Computed values

- TaTi3SiC2 [Cmcm]: PET-MAD-S 1.6 (machine-learned potential) energy of formation -0.90 eV/atom
- Na2NiBr5 [I4mm]: GGA-PBEsol net moment 0.12 μB/atom
- BaGa(BO3)F2 [P63/m, #176]: r²SCAN rms displacement along one axis at 0 K (Ba) 0.038 Å, rms displacement along one axis at 0 K (Ga) 0.038 Å, rms displacement along one axis at 0 K (B) 0.053 Å, rms displacement along one axis at 0 K (O) 0.057 Å, rms displacement along one axis at 0 K (F) 0.066 Å
- CrCo2GaC [P4/mmm, #123]: r²SCAN unscreened plasma energy of free electrons 3.53 eV, least unscreened plasma energy over polarisations 3.09 eV, lowest plasmon 17.37 eV, sunlight absorbed by an opaque piece 51 %, daylight through a 10 nm film 28 %, width of hyperbolic range 0.00 eV
- Na4YPu3S8 [R-3m]: r²SCAN effective density of valence states at 300 K 1.7e+21 per cm³, distance to the next valence band of its spin 0.00 eV, distance to the valence top of the other spin 1.79 eV
- La2AsSb [P4/mmm, #123]: r2SCAN+rVV10 theoretical band gap 0.00 eV
- Cs2Pt [P63/mmc, #194], negative charge carriers (e⁻): HSE06 + spin-orbit coupling Seebeck coefficient at 300 K (doping 1e+18 per cm³) -666 μV/K, Seebeck coefficient at 300 K (doping 1e+19 per cm³) -468 μV/K, Seebeck coefficient at 300 K (doping 1e+20 per cm³) -270 μV/K, Seebeck coefficient at 300 K (doping 1e+21 per cm³) -90 μV/K
- Ba3Pt2AuAs3 [R32, #155]: HSE06 bulk modulus 67 GPa
- CrTeSe [P21/m, #11]: r2SCAN+rVV10 field gradient Vzz (Cr) -0.40 ×10²¹ V/m², field gradient's asymmetry (Cr) 0.23, quadrupole coupling size (Cr) 1.43 MHz, highest NQR line (Cr) 0.723 MHz, field gradient Vzz (Te) -12.7 ×10²¹ V/m², field gradient's asymmetry (Te) 0.51
- MnNiAs6 [C2/m, #12]: r²SCAN bulk modulus 59 GPa
- Mg6AlS8 [Fm-3m, #225]: r²SCAN net moment 0.00 μB/atom
- Au6Al2Ge [C2/m]: r²SCAN colour CIELAB (L*) 87, colour CIELAB (a*) 1, colour CIELAB (b*) 4, colour CIELAB (C*) 4
- MgTiCuZn [F-43m, #216]: HSE06 (remark: without LO-TO splitting) top optical phonon 286 cm-1
- YB3O6 [Ibam, #72], Be_B, site 4b at 0.5 0 0.25, in the growth that favours it most: r2SCAN with HSE06 band edges (remark: further charges may be stable) formation energy with Fermi level in mid gap -0.27 eV
- FeSb2 [I4/mcm]: MACE-MPA-0 (machine-learned potential) volume 19.9 Å³/atom; vs experiment: FeSb2 (Pnnm): volume = 20.94 Å³/atom (diffraction)
- Fr2CdZn3F12 [R-3m, #166]: r²SCAN magnetisation 0.080 T, spin polarisation at Fermi level -92 %
- FePd4Au3 [P4/mmm, #123]: r²SCAN (remark: metallic, and in good metals electrons carry most of the heat) bulk over shear modulus 4.31, longitudinal sound speed 3.94 km/s, transverse sound speed 1.66 km/s, mean sound speed 1.88 km/s, Debye temperature 223 K, minimum lattice thermal conductivity 0.65 W/(m K)
- SrMgAg [P-62m, #189]: r²SCAN absorption of a small sphere in water (400 to 700 nm) 38 μm²/μm³, absorption of a small sphere in water (700 to 1350 nm) 4.1 μm²/μm³
- SrBiSbO6 [P-31c]: r²SCAN bulk modulus 92 GPa
- Mg2FeO4 [Cmmm, #65], at 600 K: r2SCAN+U frequency below which heat is carried in 100 nm grains (50%) 198 cm-1, frequency below which heat is carried in 100 nm grains (90%) 461 cm-1
- NaErSi2O6 [C2/c, #15]: r²SCAN (remark: 4f levels left out) theoretical band gap 5.72 eV
- Ta8Mo4AsSe23 [Cm, #8]: r2SCAN+rVV10 volume 21.5 Å³/atom
- Mg3MoO6(01-12) [R-3, #148]: r²SCAN surface energy 1.10 J/m2
- CsRe4O12 [Im-3m, #229]: r²SCAN shear modulus 139.6 GPa, Young's modulus 352 GPa